Measured properties

composition	unit cell volume (lab-measured)
Pu2C3 (body-centred cubic, I-43d, 40 atoms per cell, C-rich composition)	537.7 Å³, or 13.44 Å³ per atom
YS (Fm-3m, 8 atoms per cell)	165.5 Å³, or 20.68 Å³ per atom
HoAu2 (MoSi2 type, I4/mmm, Z = 2)	120.9 Å³, or 20.15 Å³ per atom
NH6SiC2OF3 (P21/c, 56 atoms per cell, 133 K, diffraction)	589.2 Å³, or 10.52 Å³ per atom
CsPbF3 (Pm-3m, Z = 1, diffraction)	108.9 Å³, or 21.77 Å³ per atom
Zn (hcp, P63/mmc, 2 atoms per cell, 298 K)	30.39 Å³, or 15.20 Å³ per atom
Cu2H3ClO3 (Pnma, Z = 4, diffraction)	377.2 Å³, or 10.48 Å³ per atom
BaUTiO6 (P21/c, 36 atoms per cell, diffraction)	551.4 Å³, or 15.32 Å³ per atom
LiCl (rock salt, Fm-3m, Z = 4, X-ray diffraction)	138.2 Å³, or 17.27 Å³ per atom
CdH6C3O6 (C2/c, Z = 8, 293 K, diffraction)	1267 Å³, or 9.90 Å³ per atom
AlCr3B4 (Pmmm, 8 atoms per cell, diffraction)	70.65 Å³, or 8.83 Å³ per atom
Dy3ReO7 (C2221, 44 atoms per cell, diffraction)	587.6 Å³, or 13.35 Å³ per atom